Simulation summary

Task: estimate the r2SCAN+U+rVV10 result for Rb2CrBrCl3 (Aea2).
Answer: average volume per atom 29.5 Å³ per atom

Q: What does r2SCAN meta-GGA give for ilmenite-type CuVO3 (R-3)?
A: The αe is 0.654, the electron polaron binding energy is 35 meV and the mean energy of the longitudinal polar phonons is 53 meV.

Q: What does r2SCAN meta-GGA give for Ta4Ru5Zn (P4/mmm)?
A: The elastic stiffness constant C11 is 295 GPa, the elastic stiffness constant C12 is 236 GPa, the elastic stiffness constant C13 is 200 GPa, the elastic stiffness constant C33 is 342 GPa, the elastic stiffness constant C44 is 94.9 GPa and the elastic stiffness constant C66 is 115 GPa.

Q: What does r2SCAN meta-GGA give for ErNi2Al3 (P6/mmm) (remark: 4f levels left out)?
A: The theoretical band gap is 0.00 eV.

Task: estimate the r2SCAN meta-GGA result for NiZn2Al6 (P-62m).
Answer: Ni 3d contribution to N(EF) in states per eV per Ni atom 0.18, Zn 3d contribution to N(EF) in states per eV per Zn atom 0.012 and Al 3p contribution to N(EF) in states per eV per Al atom 0.21

Task: estimate the r2SCAN with HSE06 band edges result for a Te_{Sb} center in Sr3SbBO3 (P6_3/mmc).
Answer: free-to-bound emission linewidth at 300 K (hole capture in charge state 0) 0.37 eV

Task: estimate the r2SCAN+rVV10 result for Pb2PdCl6 (P2_1/c).
Answer: E above hull 4 meV atom⁻¹, E_coh 3.27 eV/atom, density 5.39 g cm⁻³ and spin-orbit-corrected formation energy per atom -1.138 eV/atom

Q: What does DFT (PBEsol) give for kesterite Cu2ZnGeS4 (I-4)?
A: The minimum optical phonon frequency ω_min at the Γ point (imaginary modes negative) is 80.49 1/cm.

Task: estimate the r2SCAN meta-GGA result for CoRh3Pt12 (P4/mmm).
Answer: Co spin moment magnitude (with SOC) 2.30 μ_B, Rh spin moment magnitude (with SOC) 0.44 μ_B, Pt spin moment magnitude (with SOC) 0.23 μ_B and net μ_spin (SOC) 6.21 μB per formula unit

Task: estimate the r2SCAN meta-GGA result for BaCuAl2 (R3m).
Answer: E_form -0.25 eV/atom

Task: estimate the r2SCAN+SOC result for n-type conduction in SrYAl3O7 (Cmm2).
Answer: 900 K Seebeck coefficient when doped to 1e+18 carriers per cubic centimeter -542 μV K⁻¹, 900 K Seebeck coefficient when doped to 1e+19 carriers per cubic centimeter -345 μV K⁻¹ and 900 K Seebeck coefficient when doped to 1e+20 carriers per cubic centimeter -162 μV K⁻¹

Task: estimate the r2SCAN+SOC result for BaPd2S4 (P2_1/m) (remark: The undoped crystal's own electrons and holes change the coefficient by 10 μV/K or more up to 10¹⁸ per cm³ at 900 K, and the second set's often at heavier doping and lower temperature too. Those values hang on the gap, and on giving electrons and holes the same relaxation time. r2SCAN usually makes a gap too narrow. HSE06 gives these bands a gap of 1.78 eV).
Answer: Seebeck coefficient along the most conductive principal axis at 600 K without doping -520 μV K⁻¹, Seebeck coefficient along the most conductive principal axis at 900 K without doping -395 μV K⁻¹, intrinsic Seebeck coefficient along the second most conductive axis at 600 K -362 μV K⁻¹, intrinsic Seebeck coefficient along the second most conductive axis at 900 K -312 μV K⁻¹, undoped Seebeck coefficient along the third-best conducting direction at 600 K -216 μV K⁻¹ and undoped Seebeck coefficient along the third-best conducting direction at 900 K -151 μV K⁻¹

Q: What does r2SCAN+U give for Cs2Mn(CO3)2 (R-3m)?
A: The mean Bader atomic volume of cesium is 32.0 Å3, the mean Bader atomic volume of manganese is 10.3 Å3, the mean Bader atomic volume of carbon is 3.5 Å3 and the mean Bader atomic volume of oxygen is 15.2 Å3.

Task: estimate the r2SCAN meta-GGA result for ZrNF (P2_1/m).
Answer: magnetic moment per atom 0.00 Bohr magnetons per atom

Q: What does r2SCAN meta-GGA give for HfTaWB2 (P4/mbm)?
A: The magnetic moment per atom is 0.00 Bohr magnetons per atom.

Task: estimate the r2SCAN+U result for Sr11LaFe6Mo6O36 (P1).
Answer: Mo 4d orbital occupancy per atom 3.6, barycentre of the filled part of the Mo 4d band referenced to the valence band edge Ev -5.12 eV, O 2p orbital occupancy per atom 5.1 and barycentre of the filled part of the O 2p band referenced to the valence band edge Ev -3.92 eV

Task: estimate the DFT (PBEsol) result for CdTiGa2 (P4/mmm).
Answer: average volume per atom 16.3 Å³ per atom

Experimentally, SiO2 (C2221) has a volume of 15.08 Å³/atom (diffraction).
Q: What does Tersoff (force field) give for orthorhombic tridymite (SiO2) (C2221)?
A: The average volume per atom is 15.7 Å³ per atom.

Task: estimate the r2SCAN+SOC result for Cu2FeInS4 (I-42m).
Answer: Cu orbital magnetic moment (spin quantization axis along a) 0.005 μ_B

Q: What does r2SCAN meta-GGA give for CaY2Se2S2 (P2/m)?
A: The bulk modulus B is 49 GPa.

Q: What does HSE12s give for MoPt2Ag (P4/mmm)?
A: The elastic stiffness c13 is 148.7 GPa, the elastic stiffness c33 is 271.9 GPa, the elastic stiffness c44 is 91.62 GPa, the VRH Poisson's ratio is 0.304, the polycrystalline longitudinal sound velocity is 4.496 km s⁻¹ and the aggregate shear-wave velocity VS is 2.385 km s⁻¹.

Task: estimate the r2SCAN+SOC result for CuPt2S4 (P2/m) (remark: The undoped crystal's own electrons and holes change the coefficient by 10 μV/K or more up to 10¹⁹ per cm³ at 600 K and up to 10²⁰ at 900 K, and the second set's often at heavier doping and lower temperature too. Those values, of which some even have their sign reversed, hang on the gap, and on giving electrons and holes the same relaxation time. r2SCAN usually makes a gap too narrow. HSE06 gives these bands a gap of 0.98 eV).
Answer: Seebeck coefficient along the most conductive principal axis at 300 K without doping 6 μV K⁻¹, Seebeck coefficient along the most conductive principal axis at 600 K without doping 113 μV K⁻¹, Seebeck coefficient along the most conductive principal axis at 900 K without doping 127 μV K⁻¹, intrinsic Seebeck coefficient along the second most conductive axis at 300 K -531 μV K⁻¹, intrinsic Seebeck coefficient along the second most conductive axis at 600 K -362 μV K⁻¹ and intrinsic Seebeck coefficient along the second most conductive axis at 900 K -303 μV K⁻¹

Task: estimate the r2SCAN meta-GGA result for La2ZnIn3 (Cm).
Answer: G 38.1 GPa, E 94.0 GPa, Poisson's ratio 0.23, density 7.08 g cm⁻³, hydrostatic bulk modulus 58.1 GPa and elastic anisotropy (universal index) 0.33

Task: estimate the r2SCAN+SOC result for CsMnCr(CN)6 (F-43m).
Answer: Mn orbital magnetic moment (spin quantization axis along a) -0.005 μ_B and Cr orbital magnetic moment (spin quantization axis along a) -0.014 μ_B

In the lab, YCd3 (Fm-3m) shows a volume of 25.45 Å³/atom (diffraction).
Task: estimate the r2SCAN meta-GGA result for YCd3 (Fm-3m).
Answer: average volume per atom 22.7 Å³ per atom

Experiment gives GaPO4 (P3121) a band gap of 7.1 eV.
Task: estimate the HSE06 hybrid DFT result for α-cristobalite GaPO4.
Answer: theoretical band gap 6.63 eV

Q: What does r2SCAN+rVV10 give for monoclinic Ni3Sn4(001) on cubic AlAs(100) (remark: this method failed a lab check: work of separation)?
A: The ideal work of separation is 1.28 J m⁻².

Task: estimate the r2SCAN meta-GGA result for K2Cr2SnS6 (C2/m).
Answer: Néel temperature 34 K, TMF 111 K, asymptotic Curie temperature 60 K, width of the magnon spectrum 42 meV and maximum magnon velocity 5.1 km s⁻¹

Task: estimate the r2SCAN meta-GGA result for Cs3NaMoWO8 (P3m1) (+0.5% biaxial strain parallel to (0001)).
Answer: minimum optical phonon frequency ω_min at the Γ point (imaginary modes negative) 31.81 1/cm, one-third of the trace of the high-frequency dielectric tensor 2.708, long-wavelength index of refraction (isotropic average) 1.645 and double refraction (ne − no) 0.032

Q: What does r2SCAN meta-GGA give for YInO3 (P6_3cm)?
A: The hole Fröhlich coupling constant is 4.1 and the Fröhlich coupling constant αe is 1.5.

Task: estimate the r2SCAN+rVV10 result for Bi4Te3Se3 (Cm).
Answer: mh* along b 0.21 m0, hole effective mass at 26 degrees from the direction perpendicular to the ab plane 0.25 m0 and hole effective mass along a direction 7° from [10−1] 0.34 m0

Task: estimate the r2SCAN+SOC result for n-type conduction in HfTiSe4 (P2/m) (remark: The undoped crystal's own electrons and holes change the coefficient by 10 μV/K or more up to 10²⁰ per cm³ at 300 K, up to 10²⁰ at 600 K and up to 10²¹ at 900 K, and the second set's often at heavier doping and lower temperature too. Those values, of which some even have their sign reversed, hang on the overlap, and on giving electrons and holes the same relaxation time. r2SCAN can close a real gap. HSE06 gives these bands a gap of 0.27 eV).
Answer: 300 K Seebeck coefficient when doped to 1e+18 carriers per cubic centimeter 8 μV K⁻¹, 300 K Seebeck coefficient when doped to 1e+19 carriers per cubic centimeter -7 μV K⁻¹, 300 K Seebeck coefficient when doped to 1e+20 carriers per cubic centimeter -96 μV K⁻¹ and 300 K Seebeck coefficient when doped to 1e+21 carriers per cubic centimeter -80 μV K⁻¹